Calculated properties

We ran r2SCAN on CeNiBiH₂ [P6₃/mmc] and found that its mean atomic volume is 15.1 A^3/atom.

We ran r2SCAN+rVV10 with HSE06 band edges on Mg vacancy in AgMg2AlSe4 [I-42m] (in the growth that favours it most) (remark: further charges may be stable) and found that its formation energy (charge +3, Fermi level at VBM) is 2.17 eV, its formation energy (charge +2, Fermi level at VBM) is 1.87 eV, its formation energy (charge -1, Fermi level at VBM) is 2.80 eV and its formation energy (charge -2, Fermi level at VBM) is 4.28 eV.

We ran HSE06 on Hg₄Zn₂S₃Se₃ [P3m1] (-2.25% biaxial strain in the (0001) plane) and found that its calculated band gap is 0.36 eV.

We ran r2SCAN+rVV10 with HSE06 band edges on a selenium self-interstitial (Seᵢ) in CdSe [P6₃mc] (in the growth that favours it most) and found that its formation energy (charge +2, Fermi level at VBM) is 1.02 eV, its formation energy (charge +1, Fermi level at VBM) is 1.23 eV, its formation energy (charge 0, Fermi level at VBM) is 1.58 eV, its formation energy (charge -1, Fermi level at VBM) is 3.78 eV and its formation energy (charge -2, Fermi level at VBM) is 5.30 eV.

We ran r2SCAN on LaAl₃AmO₇ [P2₁] and found that its lanthanum 5d occupation number per atom is 1.1, its mean energy of the filled lanthanum 5d states measured from the valence band edge is -6.60 eV, its lanthanum 4f occupation number per atom is 0.2, its mean energy of the filled lanthanum 4f states measured from the valence band edge is -5.58 eV, its aluminum 3p occupation number per atom is 0.7 and its mean energy of the filled aluminum 3p states measured from the valence band edge is -7.38 eV.

We ran r2SCAN on RhPt2 [I4/mmm] and found that its compression modulus is 251 GPa.

We ran r2SCAN with HSE06 band edges on a carbon vacancy defect (Vac_{C}) in B₂CS [I4̄2d] (remark: further charges may be stable) and found that its PL FWHM (300 K, hole capture, initial charge +1) is 0.40 eV.

When electrons as charge carriers in KNaGeO₃ [Pna2₁] is calculated with HSE06 + SOC, the thermoelectric power (TEP) at 900 K with doping of 1e+18 per cubic centimetre is -530 uV/K, the thermoelectric power (TEP) at 900 K with doping of 1e+19 per cubic centimetre is -333 uV/K and the thermoelectric power (TEP) at 900 K with doping of 1e+20 per cubic centimetre is -153 uV/K.

We ran r2SCAN on Sc2Zr3Fe2 [C2/m] and found that its rms displacement u_rms of Fe along [100] at T = 298 K is 0.102 Å, its root-mean-square displacement of iron atoms along b at 298 K is 0.086 Å and its rms thermal displacement of Fe atoms parallel to c at 298 K is 0.096 Å.

We ran LDA on Cu3CS4 [I-42m] (+1% uniaxial strain along [001], other dimensions held) (remark: doubtful: the average over energy may be far from the value at the Fermi level itself, and can even change the other way) and found that its density of states N(E) averaged over approximately E_F ± 0.2 eV is 0.636 states/eV per atom.

When tetragonal rutile SnO₂ is calculated with HSE06 (remark: without LO-TO splitting), the highest Γ-point phonon frequency is 776 cm^-1. Experimentally, it has a highest zone-centre phonon of 779.2 cm⁻¹ (rutile, powder, Raman).

We ran r2SCAN on PdS₅ [C2/m] (remark: doubtful: it relaxed to a cell whose proportions differ from the given one's by over 8%) and found that its compression modulus is 27 GPa.

We ran r2SCAN on a film with its surfaces parallel to the (112̄0) planes of CuFeSb (about 8 Å thick, with Pd for the outermost Cu) and found that its density of states N(E) averaged over approximately E_F ± 0.2 eV is 0.565 states/eV per atom, its spin polarization ratio near the Fermi energy is -14.64 % and its largest local magnetic moment (spin contribution) is 3.215 μB.

When WRu₃ [P6₃/mmc] is calculated with r2SCAN, the mean on-site force constant Φ_ii of W is 168 N/m and the mean on-site force constant Φ_ii of Ru is 218 N/m.

We ran HSE06 on a (110) slab of PbZrF₆ [Cmme] (terminated by 2 F over F, from the bulk band edges) and found that its CBM depth below vacuum is 2.75 eV.

We ran r2SCAN+U on RbCoTc₂O₈ [P3̄] and found that its magnetization M is 0.17 μB/atom.

When EuAlH5 [P212121] is calculated with HSE06, the calculated band gap is 2.23 eV.

We ran r2SCAN+rVV10 on C₁₄H₉CuNO₅ [P2₁] and found that its ratio of bulk modulus to shear modulus is 2.93, its speed of sound (longitudinal) is 3.92 km/s, its S-wave velocity V_S is 1.90 km/s, its average speed of sound is 2.14 km/s, its θ_D is 301 K and its minimum lattice thermal conductivity κ_min is 0.96 W/m-K.

We ran HSE06 on Na₃SmMn₃O₃(AsO₄)₃ [P6₃/m] (remark: 4f levels left out) and found that its calculated smallest direct gap is 3.16 eV.

We ran r2SCAN on MnNi₆Ge [P4/mmm] and found that its real part of the dielectric function at 633 nm is -7.1 and its optical dielectric constant (imaginary part, 633 nm) is 30.

We ran LDA on ordered Ge₀.₆₂₅Si₀.₃₇₅ [Cm] and found that its mean atomic volume is 21.5 A^3/atom.

When p-type conduction in Ca₂HfO₄ [Pbam] is calculated with HSE06 + SOC, the thermoelectric power (TEP) at room temperature with doping of 1e+18 per cubic centimetre is 663 uV/K, the thermoelectric power (TEP) at room temperature with doping of 1e+19 per cubic centimetre is 466 uV/K, the thermoelectric power (TEP) at room temperature with doping of 1e+20 per cubic centimetre is 275 uV/K and the thermoelectric power (TEP) at room temperature with doping of 1e+21 per cubic centimetre is 109 uV/K.

When orthorhombic CaVO₃ (at 8 GPa) is calculated with PBEsol (remark: doubtful), the mean atomic volume is 10.1 A^3/atom.

When Ca₂MgO₃ [P3̄m1] is calculated with PBEsol+D3(BJ), the effective mass of electrons is 0.64 m0.